DFT results

Task: estimate the r2SCAN+rVV10 result for the (100) surface of orthorhombic GeS (Pnma).
Answer: surface semilocal IP 5.04 eV and surface semilocal EA 3.76 eV
When GeS (Pnma) is measured, the surface electron affinity is 4.11 eV (photoemission ionisation energy minus band gap). When GeS (orthorhombic (GeS-type, Pnma)) is measured, the surface ionisation energy is 5.7 eV (photoemission).

Q: What does r2SCAN+rVV10 give for Na$_{4}$Mg$_{4}$Bi$_{3}$Sb (sodium magnesium bismuth antimonide) (Pmc2$_{1}$, orthorhombic)?
A: The magnetic moment is 0.00 μB per atom.

Task: estimate the DFT-r2SCAN result for La$_{2}$NiCrO$_{6}$ (lanthanum nickel chromium oxide) (P2$_{1}$/c, monoclinic).
Answer: ρ$_{calc}$ 6.87 g/cm3 and cohesive energy per atom 6.14 eV atom⁻¹

Q: What does r2SCAN+rVV10 give for Ba$_{2}$BiI (barium bismuth iodide) (R$\bar{3}$m, rhombohedral)?
A: The ρ$_{calc}$ is 5.48 g/cm3, the energy above the convex hull of competing phases is -16 meV atom⁻¹ and the cohesive energy per atom is 3.68 eV atom⁻¹.

Q: What does r2SCAN+rVV10 give for CuZnO$_{2}$H$_{2}$F$_{2}$ (Fdd2, orthorhombic)?
A: The enthalpy of formation is -1.58 eV atom⁻¹.

Q: What does optB88-vdW give for the (100) surface plane of PtPdSi (platinum palladium silicide) (C2/m, monoclinic) (film 6.5 angstroms in thickness)?
A: The electronic DOS in a window of about ±0.2 eV centered on the Fermi energy is 0.271 states/eV per atom.

Task: estimate the DFT-HSE06 result for NbSiSb (P4/nmm, tetragonal).
Answer: calculated bandgap energy 0.00 eV

Q: What does DFT-r2SCAN give for rock-salt scandium antimonide (Fm$\bar{3}$m, cubic) (pressure: 1.5 GPa)?
A: The V/N is 24.9 Å³ per atom.
Experimentally, ScSb (Fm-3m) at ambient pressure has a volume of 25.05 Å³/atom (diffraction).

Task: estimate the DFT-r2SCAN result for LaPt$_{3}$Si$_{2}$ (lanthanum platinum silicide) (P6/mmm, hexagonal).
Answer: ρ$_{calc}$ 12.15 g/cm3, energy above the convex hull of competing phases 177 meV atom⁻¹ and electronic density of states at the Fermi level N(E$_{F}$) 0.82 per eV per atom

Q: What does DFT-r2SCAN give for Ba2AuAl (P21/m)?
A: The magnetic moment is 0.00 μB per atom.

Q: What does PBE+D3(BJ) give for CdCl2-type cadmium bromide?
A: The min. optical phonon freq. at Γ (imag. as negative) is 75.82 cm-1, the κ$_{l}$,avg (300 K) is 1.634 W m⁻¹ K⁻¹, the κ$_{ph}$(300 K) perpendicular to the c axis is 2.109 W m⁻¹ K⁻¹ and the average κ$_{L}$ at 300 K (isotopically pure) is 1.639 W m⁻¹ K⁻¹.

Task: estimate the DFT-HSE06 result for BiAu3S3 (R3c).
Answer: calculated bandgap energy 1.85 eV

Task: estimate the MS2 result for GaIn$_{2}$AlAs$_{3}$P (Cm, monoclinic) (remark: doubtful: it includes the strain energy of another functional's geometry).
Answer: enthalpy of formation -0.35 eV atom⁻¹

Task: estimate the PET-OMAD-S (machine-learned potential) result for intermetallic W$_{2}$Al$_{3}$ (I4/mmm, tetragonal) (remark: without LO-TO splitting).
Answer: top zone-centre optical mode 361 cm-1

Q: What does PBEsol+DMFT at 600 K, paramagnetic give for CrYTeO$_{6}$ (P$\bar{3}$1c, trigonal)?
A: The maximum instantaneous local moment along a single axis (DMFT) is 3.07 μ_B, the maximum persistent local magnetic moment along one axis in the paramagnetic state (DMFT) is 2.9 μ_B and the E$_{g}$ (DMFT, paramagnetic) is 3.1 eV.

Q: What does DFT-PBEsol give for HfVNb2N4 (P-6m2)?
A: The ρ$_{calc}$ is 9.616 g/cm3, the ⟨d$_{NN}$⟩ is 2.154 angstrom, the unit-cell parameter a is 2.953 angstrom, the lattice constant c is 10.78 angstrom and the average of the 6 shortest interatomic distances from the V site is 2.111 angstrom.

Q: What does revTPSS give for neutral molybdenum on the tungsten site (MoW) in WMo$_{3}$N$_{4}$ (tungsten molybdenum nitride) (P$\bar{3}$m1, trigonal) (relative to the pure elements, supercell of 32 atoms) (remark: doubtful: it includes the strain energy of another functional's geometry)?
A: The defect formation energy is -0.50 eV.

Q: What does PET-OMAD-S (machine-learned potential) give for ScInN2 (R-3m)?
A: The enthalpy of formation is -0.94 eV atom⁻¹.

Task: estimate the r2SCAN+U result for titanium oxyfluoride (P$\bar{6}$m2, hexagonal).
Answer: enthalpy of formation -3.50 eV atom⁻¹

Q: What does DFT-PBEsol give for intermetallic LaZn$_{5}$ (P6/mmm, hexagonal)?
A: The ρ$_{calc}$ is 7.404 g/cm3, the ⟨d$_{NN}$⟩ is 2.691 angstrom, the unit-cell parameter a is 5.355 angstrom, the lattice constant c is 4.207 angstrom and the average of the 18 shortest interatomic distances from the La site is 3.300 angstrom.
Experiment gives LaZn5 (P6/mmm) a = 5.427, c = 4.225 Å (CaCu5 type).

Q: What does DFT-r2SCAN give for Pb$_{2}$GaOsO$_{6}$ (lead gallium osmium oxide) (C2/m, monoclinic)?
A: The maximum local magnetic moment is 1.30 μ_B, the magnetization is 0.00 T and the energy by which FM order is favored over the best competing order is -50.8 meV per magnetic atom.

Q: What does optB86b-vdW give for KPdTaSe3 (Cmcm)?
A: The ρ$_{calc}$ is 6.90 g/cm3, the energy above the convex hull of competing phases is 82 meV atom⁻¹ and the electronic density of states at the Fermi level N(E$_{F}$) is 0.24 per eV per atom.

Task: estimate the DFT-r2SCAN result for BaCaSiO4 (I-4).
Answer: ρ$_{calc}$ 3.81 g/cm3, energy above the convex hull of competing phases 227 meV atom⁻¹ and cohesive energy per atom 5.95 eV atom⁻¹

Task: estimate the r2SCAN+U result for Li$_{2}$Ni$_{3}$RhO$_{6}$ (lithium nickel rhodium oxide) (C2/m, monoclinic).
Answer: maximum local magnetic moment 1.67 μ_B, magnetization 0.00 T and energy by which FM order is favored over the best competing order -45 meV per magnetic atom